## KTl [P63/mmc], holes
r²SCAN + SOC results
remark: The undoped crystal's own electrons and holes change the coefficient by 10 μV/K or more up to 10²⁰ per cm³ at 300 K, up to 10²⁰ at 600 K and up to 10²⁰ at 900 K, and the second set's often at heavier doping and lower temperature too. Those values, of which some even have their sign reversed, hang on the overlap, and on giving electrons and holes the same relaxation time. r2SCAN can close a real gap
thermopower at 300 K for a doping level of 1e+18 cm⁻³: 29 μV/K
thermopower at 300 K for a doping level of 1e+19 cm⁻³: 66 μV/K
thermopower at 300 K for a doping level of 1e+20 cm⁻³: 124 μV/K
thermopower at 300 K for a doping level of 1e+21 cm⁻³: 40 μV/K

## orthorhombic CaCu$_{2}$O$_{3}$ [#51]
r²SCAN+U results
density: 5.02 g/cc

## orthorhombic Na$_{2}$VCl$_{4}$ [#65]
HSE results
theoretical min. direct gap: 4.50 eV

## NaMn2Sb3O6 [C2/m]
r²SCAN+U results
magnetic moment: 0.00 μB per atom

## 2H-niobium(IV) selenide
rev-vdW-DF2 results
average volume per atom: 22.1 Å³/atom
observed: volume = 21.44 Å³/atom (diffraction)

## hexagonal lanthanum sesquioxide, gold replacing lanthanum, under the most favorable growth conditions for the defect
r²SCAN with HSE06 band edges results
remark: further charges may be stable
ΔE$_{f}$(q = -4) with the Fermi energy at the VBM: 14.70 eV

## monoclinic Hf$_{3}$O$_{3}$N$_{2}$ [#8], manganese replacing hafnium, Wyckoff position 2a at (0.73, 0, 0.88), chemical potentials most favourable to the defect
r²SCAN with HSE06 band edges results
ΔE$_{f}$(q = 0) with the Fermi energy at the VBM: 2.69 eV
ΔE$_{f}$(q = -1) with the Fermi energy at the VBM: 4.41 eV
ΔE$_{f}$(q = -2) with the Fermi energy at the VBM: 7.05 eV
ΔE$_{f}$(q = -3) with the Fermi energy at the VBM: 12.08 eV

## orthorhombic Ca$_{2}$Zn$_{5}$Ga$_{3}$ [#72]
r²SCAN results
shear modulus μ: 32.9 GPa
E: 84.6 GPa
Poisson's ratio σ: 0.29
density: 5.48 g/cc
bulk modulus: 65.5 GPa
universal elastic anisotropy (A$_{U}$): 0.27

## monoclinic aluminium monoselenide (AlSe) [#12]
r²SCAN+rVV10 shifted to the HSE06 gap results
theoretical absorption onset relative to the band gap: 1.33 eV
photon energy at which the direct absorption coefficient reaches 10 μm⁻¹: 3.59 eV
absorption coefficient at 589 nm from direct transitions: 0.00 per μm
ideal solar cell efficiency for a 0.5 μm thick absorber with direct absorption only: 1.5 %

## stannite Cu2ZnGeS4 [I-42m]
HSE06 + SOC results
undoped Seebeck coefficient at 900 K: -447 μV/K

## K-phase YSiO2N [C2/c]
r²SCAN results
average volume per atom: 13.0 Å³/atom
observed: volume = 12.93 Å³/atom (296 K, diffraction)

## triclinic C$_{22}$H$_{32}$CoN$_{2}$O$_{10}$ [#1]
HSE results
theoretical min. direct gap: 4.15 eV